Calculated properties

formula	symmetry	functional	result	observed
CrFeP	Pnma	GW (G0W0 from r2SCAN)	theoretical least direct gap 0.59 eV; theoretical band gap with spin-orbit coupling 0.48 eV; quasiparticle weight at valence top 0.68; quasiparticle weight at conduction bottom 0.69	-
monoclinic AmPO4	P21/c	HSE	theoretical least direct gap 3.39 eV	-
monoclinic Y4OsCl4	C2/c	r2SCAN+rVV10	theoretical least direct gap 0.87 eV; theoretical band gap with spin-orbit coupling 0.74 eV	-
BaHfTe3	Pnma	HSE	theoretical least direct gap 0.87 eV	-
β-NaFeO2-type magnesium tin nitride	-	HSE	theoretical least direct gap 2.27 eV; theoretical band gap with spin-orbit coupling 2.27 eV; theoretical least direct gap with spin-orbit coupling 2.27 eV	MgSnN2 (alloy, Fm-3m): band gap = 2.3 eV
Na5PS4Br2	Amm2	HSE	theoretical least direct gap 3.89 eV; theoretical band gap with spin-orbit coupling 3.86 eV	-
triclinic BaSrLaBiO6	P-1	HSE	theoretical least direct gap 3.79 eV; theoretical band gap with spin-orbit coupling 3.49 eV; theoretical least direct gap with spin-orbit coupling 3.83 eV	-
cubic sodium phosphide	P213	r²SCAN	theoretical least direct gap 1.20 eV	-
Ba2AcIrO6	C2/m	r²SCAN	theoretical least direct gap 0.16 eV; theoretical band gap with spin-orbit coupling 0.36 eV	-
monoclinic Ag(C6H4N2)2(NO3)	C2	HSE	theoretical least direct gap 3.12 eV; theoretical band gap with spin-orbit coupling 3.10 eV	-
rhombohedral Pb3I4Br2	R-3m	HSE	theoretical least direct gap 2.94 eV; theoretical band gap with spin-orbit coupling 2.12 eV; theoretical least direct gap with spin-orbit coupling 2.12 eV	-
monoclinic SrRu(PO4)2	C2/m	r²SCAN	theoretical least direct gap 0.81 eV	-
trigonal potassium hexafluororhodate(IV)	P-3m1	HSE	theoretical least direct gap 2.36 eV	-
rhombohedral Li5Mg2Bi2Sb	R3m	HSE06+D3	theoretical least direct gap 1.01 eV; density 5.44 g/cm³; energy above competing phases 47 meV/atom	-
C24H16F4N2O4	P-1	HSE	theoretical least direct gap 4.09 eV; theoretical band gap with spin-orbit coupling 4.06 eV	-
monoclinic Na2CrTi2S6	C2/m	HSE	theoretical least direct gap 1.39 eV	-
brannerite-type ZnV2O6	C2/m	GW (G0W0 from r2SCAN)	theoretical least direct gap 4.07 eV; quasiparticle weight at valence top 0.73; quasiparticle weight at conduction bottom 0.72; theoretical band gap with spin-orbit coupling 4.05 eV; theoretical least direct gap with spin-orbit coupling 4.07 eV	smallest direct gap = 2.6 eV (powder, diffuse reflectance), band gap = 2.09 eV (powder, diffuse reflectance)
Ca3Al2N4	C2/m	r²SCAN	theoretical least direct gap 1.81 eV	-
monoclinic Na3U2VS6	C2/m	r²SCAN	theoretical least direct gap 0.49 eV; theoretical band gap with spin-orbit coupling 0.45 eV	-
rhombohedral Y2Co2O7	R-3	HSE	theoretical least direct gap 1.97 eV	-
TlMnNpCl6	P-31c	HSE	theoretical least direct gap 3.67 eV	-
Ga2GeTe2	P-3m1	HSE	theoretical least direct gap 0.82 eV; theoretical band gap with spin-orbit coupling 0.72 eV	-
orthorhombic Rb2AgAlAs2	Ibam	HSE	theoretical least direct gap 1.43 eV; theoretical band gap with spin-orbit coupling 1.37 eV	-
rhombohedral K7CaGd2B15O30	R32	HSE	theoretical least direct gap 6.02 eV	-
orthorhombic Rb2NaZnCl5	Cmc21	HSE	theoretical least direct gap 4.71 eV; theoretical band gap with spin-orbit coupling 4.70 eV	-
rhombohedral FrTl(SeO4)2	R-3	HSE	theoretical least direct gap 3.97 eV; theoretical band gap with spin-orbit coupling 3.77 eV; theoretical least direct gap with spin-orbit coupling 3.90 eV	-
monoclinic Rb2CeCl8	C2/m	HSE	theoretical least direct gap 2.91 eV; theoretical band gap with spin-orbit coupling 2.82 eV	-
tetragonal Fe2Ge3	P-4c2	OFR2	theoretical least direct gap 0.23 eV	-
Hf2ON2	C2/m	HSE	theoretical least direct gap 3.20 eV; theoretical band gap with spin-orbit coupling 2.82 eV; theoretical least direct gap with spin-orbit coupling 3.15 eV	-
triclinic Na2CuInF8	P-1	r²SCAN	theoretical least direct gap 1.48 eV	-
rhombohedral SrBi2Al2O7	R32	HSE	theoretical least direct gap 4.68 eV; theoretical band gap with spin-orbit coupling 4.47 eV; theoretical least direct gap with spin-orbit coupling 4.55 eV	-
hexagonal Sr5Cr3O12F	P63	HSE	theoretical least direct gap 2.37 eV	-